Computed values

LaGa2Al2 (Fmmm) | DFT-HSE06 | theoretical energy gap 0.00 eV
ZnCdTe2 (P-4m2), [110] axis strained uniaxially by -1.5% | DFT-HSE06 | theoretical energy gap 1.73 eV
Ca4Zn2N2BiSb (P4/mmm), P4/mmm-ordered, unlike-pair fraction 0% | DFT (LDA) | theoretical energy gap 0.00 eV
hexagonal ZnTe (P63mc), (11-20)-plane biaxial strain: +1.5% | DFT-HSE06 | theoretical energy gap 1.97 eV [lab value: ZnTe (P63mc): band gap = 2.3 eV (nanostructure, micro-photoluminescence of single nanowires at room temperature)]